When Sr2In3Ga (Cm) is calculated with r²SCAN (remark: metallic, and in good metals electrons carry most of the heat), the Pugh's ductility index (B/G) is 1.59, the longitudinal speed of sound is 3.60 km/s, the transverse speed of sound is 2.11 km/s, the mean acoustic wave velocity is 2.34 km/s, the Debye temperature is 228 K and the κ_min is 0.47 W m⁻¹ K⁻¹.
When elpasolite Cs2KAlF6 (Fm-3m) is calculated with GGA-PBEsol, the electron band mass is 0.44 m0.
When a Cu3NbS4(100)/BiOBr(001) stack is calculated with r2SCAN+rVV10 with HSE06 band edges, the valence band offset Ev(Cu3NbS4) − Ev(BiOBr) is 2.42 eV and the conduction band offset Ec(Cu3NbS4) − Ec(BiOBr) is 2.20 eV.
We ran r2SCAN+rVV10 on AgScSnSe4 (Imma) (at 300 K) and found that its median mean free path of heat carriers is 55 nm, its median vg of heat-carrying phonons is 1.9 km/s and its median phonon scattering time for heat-carrying modes is 22 ps.
We ran GGA-PBEsol on Sn2Zn2SSe3 (R3m) and found that its softest optical mode frequency at q = 0 (negative if unstable) is -25.19 1/cm.
We ran r2SCAN+rVV10 on P63/mmc Tl(10-10) on P212121 Ag2GeO3(010) and found that its shortest distance across the interface is 2.42 Å and its interface dipole potential is -1.75 eV.
When Rb2AgH3 (Fmmm) is calculated with r2SCAN+rVV10 shifted to the HSE06 gap, the calculated offset of the absorption onset above the band gap is 0.76 eV, the energy at which direct absorption first reaches 10 per micrometre is 3.61 eV, the α at 589 nm (direct transitions only) is 0.00 per μm and the photovoltaic efficiency limit of a 0.5 μm film from direct optical transitions is 3.4 %.
We ran r2SCAN+rVV10 on RbLiHgSe2 (I-4m2) and found that its distance to the convex hull is 0.0 meV atom⁻¹, its atomization energy per atom is 2.74 eV per atom, its mass per unit volume is 5.68 g cm⁻³ and its formation enthalpy with spin-orbit coupling is -1.034 eV per atom.
We ran LDA on PdNb2Se6 (C2/m) and found that its D(E) averaged from about 0.2 eV below to about 0.2 eV above EF is 0.545 states/eV per atom.
We ran rVV10 on 2H-NbS2 (P63/mmc) (+2.25% shear strain between [1-100] and [0001]) and found that its softest optical mode frequency at q = 0 (negative if unstable) is 31.08 1/cm.
When BaHgBiH (P4/nmm) is calculated with LDA, the ΔHf is -0.65 eV per atom.
When Pd3Cu2 (R-3m) is calculated with HSE, the D(E) averaged from about 0.4 eV below to about 0.4 eV above EF is 0.660 states/eV per atom.
In the lab, LiGaGeO4 (R-3) shows a volume of 12.41 Å³/atom (diffraction). We ran HSE on LiGaGeO4 (Imma) and found that its mean atomic volume is 9.8 Å³ per atom.
We ran r²SCAN on Li3DyBi2S6 (C2/m) (remark: 4f levels left out) and found that its calculated electronic band gap is 2.32 eV.
We ran r2SCAN+rVV10 on C6H8BrNO (P21/c) and found that its second-order elastic constant C44 is 4.5 GPa, its second-order elastic constant C55 is 4.9 GPa, its second-order elastic constant C66 is 4.7 GPa, its second-order elastic constant C15 is 0.0 GPa, its second-order elastic constant C25 is -0.5 GPa and its second-order elastic constant C35 is -0.6 GPa.
When silver bismuth tungstate (I-4) is calculated with r²SCAN (remark: signs depend on the cell's orientation), the d31 coefficient for second-harmonic generation is -4.31 pm/V and the d14 coefficient for second-harmonic generation is 2.15 pm/V.